{"compound": "TiW₇", "space_group": "#123", "method": "r2SCAN meta-GGA", "rms displacement along one axis at 298 K (Ti) [Å]": 0.053, "rms displacement along one axis at 298 K (W) [Å]": 0.047}
{"compound": "Co2ScSnO6", "space_group": "R3", "system": "119Sn Mössbauer spectrum", "method": "r2SCAN meta-GGA", "isomer shift against CaSnO3 or SnO2 (Sn) [mm/s]": 0.27, "quadrupole splitting (Sn) [mm/s]": -0.36, "field gradient Vzz (Sn) [×10²¹ V/m²]": 4.39, "field gradient's asymmetry (Sn)": 0.00}
{"compound": "K₄Mg₃F₁₀", "space_group": "#139", "method": "r2SCAN meta-GGA", "volume [Å³/atom]": 13.5}
{"compound": "Li2VPN4", "space_group": "I-4", "method": "r2SCAN meta-GGA", "field gradient Vzz (V) [×10²¹ V/m²]": -3.28, "field gradient's asymmetry (V)": 0.00, "quadrupole coupling size (V) [MHz]": 4.12, "highest NQR line (V) [MHz]": 0.884, "field gradient Vzz (P) [×10²¹ V/m²]": -0.32, "field gradient's asymmetry (P)": 0.00}
{"compound": "Cu₃VTe₂S₂", "space_group": "#35", "method": "r2SCAN + SOC", "remark": "The undoped crystal's own electrons and holes change the coefficient by 10 μV/K or more up to 10¹⁸ per cm³ at 600 K and up to 10¹⁹ at 900 K, and the second set's often at heavier doping and lower temperature too. Those values hang on the gap, and on giving electrons and holes the same relaxation time. r2SCAN usually makes a gap too narrow", "undoped carriers of each sign (600 K) [per cm³]": 2.8e+17, "undoped carriers of each sign (900 K) [per cm³]": 5.2e+18}
{"compound": "Zr₆PtIn", "space_group": "#200", "method": "r2SCAN meta-GGA", "bulk modulus [GPa]": 117}
{"compound": "Co₂NbSi₂", "space_group": "#139", "system": "+2.4% biaxial strain parallel to (100), zero out-of-plane strain", "method": "SevenNet-l3i5 (machine-learned potential)", "remark": "without LO-TO splitting", "highest zone-center phonon [cm-1]": 521}
{"compound": "Sr₂MgSb₂", "space_group": "#36", "method": "r2SCAN+rVV10", "hole mass (along c) [m_e]": 0.52, "hole mass (along b) [m_e]": 0.78, "hole mass (along a) [m_e]": 0.95}
{"compound": "Y₁₂Fe₂In₃", "space_group": "#139", "method": "r2SCAN meta-GGA", "magnetic moment [μB/atom]": 0.00}
{"compound": "Na₂Li₂NpO₅", "space_group": "#8", "method": "MACE-MPA-0 (machine-learned potential)", "transverse speed of sound in a polycrystal [km/s]": 2.559, "elastic Debye temperature [K]": 368.0}
{"compound": "niter (KNO₃)", "method": "DFT-LDA", "static dielectric constant": 4.2, "experiment": "static permittivity = 4.37 (powder, 293 K, radio-frequency dielectric measurement)"}
{"compound": "LaNi₂RuB", "space_group": "#123", "method": "r2SCAN meta-GGA", "absorption of a small sphere in water (400 to 700 nm) [μm²/μm³]": 11, "absorption of a small sphere in water (700 to 1350 nm) [μm²/μm³]": 3.8}
{"compound": "LaRhAu₂", "space_group": "#15", "method": "r2SCAN meta-GGA", "remark": "elastically unstable", "elastic constant (C44) [GPa]": -8.0, "elastic constant (C55) [GPa]": 32.1, "elastic constant (C66) [GPa]": 23.4, "elastic constant (C15) [GPa]": -20.8, "elastic constant (C25) [GPa]": 9.7, "elastic constant (C35) [GPa]": 4.7}
{"compound": "MgFeO₂", "space_group": "#123", "method": "SOGGA", "lowest optical phonon at the zone centre (negative if imaginary) [cm⁻¹]": 205.3}
{"compound": "Rb₂LiGaF₆", "space_group": "#225", "method": "r2SCAN meta-GGA", "volume [Å³/atom]": 13.5, "experiment": "Rb2LiGaF6 (R-3m): volume = 14.17 Å³/atom (diffraction)"}
{"compound": "Hf6InSb2", "space_group": "P-62m", "method": "r2SCAN meta-GGA", "electrons per atom (filled shells, Hf 5d)": 3.1, "band centre from the Fermi level (filled shells, Hf 5d) [eV]": -1.90, "electrons per atom (filled shells, In 5s)": 1.1, "band centre from the Fermi level (filled shells, In 5s) [eV]": -6.70, "electrons per atom (filled shells, In 5p)": 2.6, "band centre from the Fermi level (filled shells, In 5p) [eV]": -2.63}
{"compound": "Au2SnSb", "space_group": "Pmmm", "method": "r2SCAN meta-GGA", "absorption of a small sphere in water (400 to 700 nm) [μm²/μm³]": 6.6, "absorption of a small sphere in water (700 to 1350 nm) [μm²/μm³]": 1.8}
{"compound": "PbReF₆", "space_group": "#166", "method": "AM05", "magnetic moment [μB/atom]": 0.38}
{"compound": "TiZr₂S₃Se₃", "space_group": "#156", "method": "r2SCAN+D3(BJ)", "lowest optical phonon at the zone centre (negative if imaginary) [cm⁻¹]": 24.09}
{"compound": "NbAs2", "space_group": "C2/m", "system": "-3% biaxial strain in the (100) plane", "method": "r2SCAN meta-GGA", "volume [Å³/atom]": 17.4, "experiment": "unstrained NbAs2 (C2/m): volume = 18.01 Å³/atom (295 K, diffraction)"}
{"compound": "pyrite-type ZnO₂", "system": "chlorine dopant on an oxygen site, chemical potentials set by the host's decomposition products", "method": "r2SCAN with HSE06 band edges", "formation energy with Fermi level in mid gap [eV]": 2.22}
{"compound": "Na2Ca3Si3O10", "space_group": "C2/c", "method": "r2SCAN meta-GGA", "rms displacement at 298 K (Na, a) [Å]": 0.120, "rms displacement at 298 K (Na, b) [Å]": 0.107, "rms displacement at 298 K (Na, c) [Å]": 0.109, "rms displacement at 298 K (Ca, a) [Å]": 0.091, "rms displacement at 298 K (Ca, b) [Å]": 0.081, "rms displacement at 298 K (Ca, c) [Å]": 0.086}
{"compound": "Cs₃CuSiTe₄", "space_group": "#19", "system": "temperature: 300", "method": "r2SCAN meta-GGA", "lattice thermal conductivity in its best direction at 300 K by the Boltzmann equation in r2SCAN [W/(m K)]": 0.26, "mean lattice thermal conductivity with one isotope of each element at 300 K by the Boltzmann equation in r2SCAN [W/(m K)]": 0.24, "share of the heat-carrying phonons' scattering that is by four-phonon collisions at 300 K by the Boltzmann equation in r2SCAN [%]": 9.6, "free path beyond which half of the heat is carried at 300 K by the Boltzmann equation in r2SCAN [nm]": 10.9, "lattice thermal conductivity along a at 300 K by the Boltzmann equation in r2SCAN [W/(m K)]": 0.21, "lattice thermal conductivity along b at 300 K by the Boltzmann equation in r2SCAN [W/(m K)]": 0.24}
{"compound": "Cu₅Zn", "space_group": "#12", "method": "r2SCAN meta-GGA", "volume [Å³/atom]": 11.8}
{"compound": "Zr₃Te₂S₄", "space_group": "#156", "method": "rev-vdW-DF2", "density [g/cm³]": 4.87, "energy above competing phases [meV/atom]": 29, "states at Fermi level [per eV per atom]": 0.25}
{"compound": "SbICl₄", "space_group": "#1", "method": "r2SCAN+rVV10", "energy above hull [meV/atom]": 95, "cohesive energy [eV/atom]": 2.31, "density [g/cm³]": 3.17, "formation energy with spin-orbit coupling [eV/atom]": -0.731}
{"compound": "Ti₈CuBi₂", "space_group": "#12", "method": "r2SCAN meta-GGA", "mean Bader basin volume (Ti) [Å³]": 14.9, "mean Bader basin volume (Cu) [Å³]": 19.9, "mean Bader basin volume (Bi) [Å³]": 29.4}
{"compound": "GdSc₀.₃₇₅Ti₀.₆₂₅O₃", "space_group": "#62", "system": "random substitutional alloy", "method": "r2SCAN+U", "mixing energy [meV/atom]": 3.8, "interaction parameter [eV per shared site]": 0.082, "net spin moment [μB/atom]": 1.28, "density [g/cm³]": 6.91, "volume above Vegard's law [%]": 0.0}
{"compound": "Rb2MnSnBr6", "space_group": "Fm-3m", "method": "r2SCAN+U+rVV10", "energy above hull [meV/atom]": 49, "density [g/cm³]": 4.02, "formation energy with spin-orbit coupling [eV/atom]": -1.405}
{"compound": "1L antimonene supported on 1T-TaS₂", "method": "r2SCAN+rVV10 with HSE06 band edges", "remark": "this method failed a lab check: a barrier's change between two contacts, against spectra", "electron barrier [eV]": 1.319, "hole barrier [eV]": 0.15}
{"compound": "chalcopyrite AgInSe₂", "system": "at 300 kelvin", "method": "r2SCAN+rVV10", "cubic forces at classical thermal displacements percent of harmonic": 24, "four phonon percent of heat carrying phonons scattering": 45, "tunnelling percent of conductivity": 22}
{"compound": "SiSe", "space_group": "#36", "method": "r2SCAN+rVV10", "electron effective mass [m_e]": 0.42}